Values from experiment

[lab-measured] NaLaTiO4 (tetragonal, P4/nmm, 14 atoms per cell, X-ray diffraction): cell volume V = 183.1 Å³
[lab-measured] KSb2F7 (P21/c, Z = 4, diffraction): cell volume V = 674.7 Å³